Computed values

## orthorhombic In2CsCl3 in Pmc21, no. 26
r2SCAN+rVV10 results
V/N: 32.6 Å³ per atom

## Ca4Ta2O9 in P-3c1
DFT (r2SCAN) results
V/N: 13.4 Å³ per atom

## chalcostibite copper antimony disulfide in Pnma, no. 62, neutral Cu vacancy, Cu-rich
r2SCAN+rVV10 results
formation energy before relaxation: 0.82 eV

## orthorhombic PtI2Cl2 in Cmmm, no. 65
r2SCAN+rVV10 results
bulk modulus K: 27 GPa

## Ag3Ga in Imm2
DFT (r2SCAN) results
elastic tensor component C44: 15.7 GPa
elastic tensor component C55: 29.7 GPa
elastic tensor component C66: 32.2 GPa

## triclinic C16H11FO4 in P-1, no. 2
r2SCAN+rVV10 results
m*_DOS (electrons): 4.3 m_e
electron effective density of states (Nc) at 300 K: 2.3e+20 per cm³
ΔE to next CB: 0.07 eV
effective hole mass: 10 m_e
density of states effective mass of holes: 9.0 m_e
hole effective density of states (Nv) at 300 K: 6.8e+20 per cm³

## LiNbO3-type magnesium metastannate, O vacancy
DD-RSH-CAM results
remark: further charges may be stable
charge-state transition level (+2/+1) referenced to the VBM: 3.70 eV
charge-state transition level (+2/+1) under the CBM: 1.86 eV
charge-state transition level (+1/0) referenced to the VBM: 3.95 eV
charge-state transition level (+1/0) under the CBM: 1.61 eV

## tetragonal ordered Zr0.75Ti0.25Zn in P4/mmm, no. 123
DFT (r2SCAN) results
V/N: 17.6 Å³ per atom

## monoclinic nickel metavanadate (NiV2O6) in C2/c, no. 15
hybrid DFT (HSE06) results
V/N: 13.2 Å³ per atom
experimental value: NiV2O6 (P-1): volume = 10.88 Å³/atom (diffraction)

## monoclinic Ni3Ag2F8 in C2/m, no. 12
r2SCAN+U results
μ0M: 0.40 T

## orthorhombic ZnTi2Ge3 in Amm2, no. 38, -2% biaxial strain in the (100) plane
DFT (LDA) results
DOS within ~0.2 eV of EF: 0.509 states/eV per atom

## orthorhombic Al2AgCu2Ca in Cmmm, no. 65
DFT (r2SCAN) results
Al quadrupolar coupling constant CQ (absolute value): 7.60 MHz
frequency of the uppermost Al NQR line: 2.11 MHz

## BaLaCuSeS2 in Cmcm
r2SCAN+SOC results
intrinsic conductivity normalised by the relaxation time τ at 900 K: 0.00051 ×10¹⁸ per Ω m s

## orthorhombic TaPuCsO6 in Imma, no. 74
DFT (r2SCAN) results
energy above the hull (EAH): 57 meV per atom
cohesive energy: 5.98 eV per atom
density: 7.05 g/cm³
formation enthalpy with spin-orbit coupling: -2.821 eV per atom

## LaMgRh4 in F-43m
DFT (r2SCAN) results
elastic tensor component C11: 188 GPa
elastic tensor component C12: 132 GPa
elastic tensor component C44: 51.4 GPa

## tetragonal ZrBaN2 in P4/nmm, no. 129, Ho replacing Ba
hybrid DFT (HSE06) results
remark: 4f levels left out
charge-state transition level (+1/0) referenced to the VBM: 2.07 eV
charge-state transition level (+1/0) under the CBM: 0.00 eV